{"compound": "delta-tungsten carbide", "system": "dilute zirconium dopant on a tungsten site", "method": "r²SCAN", "heat of solution at saturation [eV]": 2.72, "change of volume [Å³ per solute atom]": 4.9}
{"compound": "C4H10CaN8O6", "space_group": "P-1", "method": "r2SCAN+rVV10", "mean Bader charge (Ca) [e]": 1.68, "mean Bader charge (C) [e]": 1.44, "mean Bader charge (O) [e]": -1.28, "mean Bader charge (N) [e]": -0.64, "mean Bader charge (H) [e]": 0.53}
{"compound": "C4H4O2", "space_group": "P2_1, No. 4", "method": "HISS", "computed band gap [eV]": 5.7}
{"compound": "Ti-Ni-Ga compound Ti4NiGa3", "space_group": "Pmm2, No. 25", "method": "r²SCAN", "plasma frequency [eV]": 3.22, "rms Fermi velocity [×10⁵ m/s]": 2.94, "resistivity times mean free path [×10⁻¹⁶ Ω m²]": 14.8, "lowest plasma frequency [eV]": 1.47, "highest plasma frequency [eV]": 4.84, "resistivity times mean free path along best axis [×10⁻¹⁶ Ω m²]": 6.88}
{"compound": "strontium palladium germanide (Sr3Pd4Ge4)", "space_group": "I-43m, No. 217", "method": "r²SCAN", "unscreened plasma energy of free electrons [eV]": 3.46, "lowest plasmon [eV]": 12.06, "plasmonic quality −ε1/ε2 at 633 nm": 0.10, "sunlight absorbed by an opaque piece [%]": 44, "daylight through a 10 nm film [%]": 34, "mean interband ε2 from 800 to 2500 nm": 26}
{"compound": "MgBeSi2As4", "space_group": "I-4, No. 82", "method": "r²SCAN", "largest shear thickness coupling k2 [%]": 0.0, "largest clamped film e31f [C/m²]": 0.06, "largest harvesting figure [GPa]": 0}
{"compound": "BaMgTl3", "space_group": "I-4m2", "method": "mBEEF", "formation energy [eV per atom]": -0.4}
{"compound": "Ac2HfN2Se2", "space_group": "I4/mmm, No. 139", "method": "r²SCAN", "electron mass (in the ab plane) [m_e]": 0.25, "electron mass (along c) [m_e]": 2.2}
{"compound": "body-centered cubic tantalum metal", "method": "r²SCAN", "mean linear thermal expansion at 300 K [ppm/K]": 6.5, "mean linear thermal expansion from 300 to 1000 K [ppm/K]": 6.8, "fully quasi harmonic thermal expansion at 300 K [ppm/K]": 6.7, "electrons part of thermal expansion [ppm/K]": 0.2, "mean Gruneisen parameter at 300 K": 1.69, "thermal pressure at 300 K [MPa/K]": 3.9, "experiment": "linear thermal expansion coefficient = 6.6 10⁻⁶/K (bcc), Grüneisen parameter = 1.64 (300 K, thermodynamic value)"}
{"compound": "calcium scandium tantalum oxide (Ca2ScTaO6)", "space_group": "I4/m, No. 87", "method": "BEEF-vdW", "lowest optical phonon at the zone centre (negative if imaginary) [cm⁻¹]": -146.3}
{"compound": "η-Nb3Fe3N", "space_group": "Fd-3m", "system": "(100) surface, ending in half a plane of Nb over Nb", "method": "r²SCAN", "outer atoms move out from slab middle (Nb) [Å]": -0.32}
{"compound": "tetragonal potassium hexachlorostannate(IV)", "method": "r2SCAN+rVV10", "field gradient Vzz (K) [×10²¹ V/m²]": 1.18, "field gradient's asymmetry (K)": 0.22, "quadrupole coupling size (K) [MHz]": 1.71, "highest NQR line (K) [MHz]": 0.864, "field gradient Vzz (Sn) [×10²¹ V/m²]": 1.61, "field gradient's asymmetry (Sn)": 0.00}